Computed values

Task: estimate the DFT (PBEsol) result for CaPtGa2 (Cmcm).
Answer: bulk elastic modulus 73 GPa

Task: estimate the DFT (r2SCAN) result for δ′-Ti2N.
Answer: bulk elastic modulus 193 GPa

Task: estimate the DFT (r2SCAN) result for cubic Zr4Ir7Sn6 (Im-3m).
Answer: bulk elastic modulus 185 GPa

Task: estimate the DFT (r2SCAN) result for Ba8Ni2Au (C2/m).
Answer: bulk elastic modulus 14 GPa

Q: What does MACE-MPA-0 (machine-learned potential) give for monoclinic Li5RhO4 (C2/m)?
A: The bulk elastic modulus is 78 GPa.

Task: estimate the PET-OMat-S (machine-learned potential) result for cubic Zr6CuSn (Pm-3).
Answer: bulk elastic modulus 100 GPa

Q: What does r2SCAN+rVV10 give for hexagonal Fe2P?
A: The bulk elastic modulus is 233 GPa.
Experimentally, Fe2P (P-62m) has a bulk modulus of 165 GPa (powder).

Task: estimate the DFT (r2SCAN) result for orthorhombic ZrIrSi (Pnma).
Answer: bulk elastic modulus 216 GPa

Task: estimate the DFT (r2SCAN) result for rhombohedral KCdAsO4 (R-3).
Answer: bulk elastic modulus 59 GPa

Q: What does DFT (PBEsol) give for rhombohedral Mg2CdZnO4 (R3m)?
A: The bulk elastic modulus is 159 GPa.

Q: What does r2SCAN+rVV10 give for orthorhombic MgZnSe2 (Pmc21)?
A: The bulk elastic modulus is 58 GPa.

Task: estimate the r2SCAN+rVV10 result for monoclinic La6As5F (C2/m).
Answer: bulk elastic modulus 66 GPa

Task: estimate the DFT (r2SCAN) result for tetragonal MnRhAl2 (P4/mmm).
Answer: bulk elastic modulus 131 GPa

Task: estimate the DFT (r2SCAN) result for tetragonal Sr2MgPt7P3 (I-4m2).
Answer: bulk elastic modulus 149 GPa

Q: What does DFT (r2SCAN) give for Zn5Se4S (R3m)?
A: The bulk elastic modulus is 67 GPa.

Q: What does MACE-MPA-0 (machine-learned potential) give for rhombohedral Ru2NiAl4 (R-3m)?
A: The bulk elastic modulus is 163 GPa.

Q: What does DFT (r2SCAN) give for BaGaF5 (P21)?
A: The bulk elastic modulus is 52 GPa.

Task: estimate the DFT (r2SCAN) result for AlB2-type UB2.
Answer: bulk elastic modulus 205 GPa
As measured, UB2 (P6/mmm) has a bulk modulus of 216 GPa.

Q: What does DFT (PBEsol) give for Zr2Ru3Si (R-3m)?
A: The bulk elastic modulus is 217 GPa.

Q: What does DFT (r2SCAN) give for monoclinic Zr5Rh (C2/m)?
A: The bulk elastic modulus is 102 GPa.

Task: estimate the DFT (r2SCAN) result for orthorhombic Ca2Au2Zn (Immm).
Answer: bulk elastic modulus 62 GPa

Task: estimate the r2SCAN+U result for triclinic MgIn6WO12 (P-1).
Answer: bulk elastic modulus 163 GPa

Q: What does DFT (PBEsol) give for orthorhombic Ag2Tl (Cmcm)?
A: The bulk elastic modulus is 69 GPa.

Q: What does DFT (PBEsol) give for tetragonal LuSnO (P4/nmm)?
A: The bulk elastic modulus is 82 GPa.

Task: estimate the DFT (r2SCAN) result for rhombohedral Sc8CO4N3 (R-3m).
Answer: bulk elastic modulus 194 GPa

Q: What does DFT (r2SCAN) give for tetragonal MgPt2Ga (P4/mmm)?
A: The bulk elastic modulus is 171 GPa.

Task: estimate the DFT (r2SCAN) result for CdIn7 (Fm-3m).
Answer: bulk elastic modulus 42 GPa

Q: What does DFT (r2SCAN) give for orthorhombic InGaN2 (Pna21)?
A: The bulk elastic modulus is 166 GPa.

Task: estimate the DFT (r2SCAN) result for MgRhIn4 (I4/mcm).
Answer: bulk elastic modulus 71 GPa

Task: estimate the DFT (r2SCAN) result for cubic MnRhZn2 (Fm-3m).
Answer: bulk elastic modulus 146 GPa

Task: estimate the DFT (LDA) result for tetragonal K2CaTa2O7 (I4/mmm).
Answer: bulk elastic modulus 122 GPa

Task: estimate the DFT (r2SCAN) result for NbCr2Si6 (C222).
Answer: bulk elastic modulus 185 GPa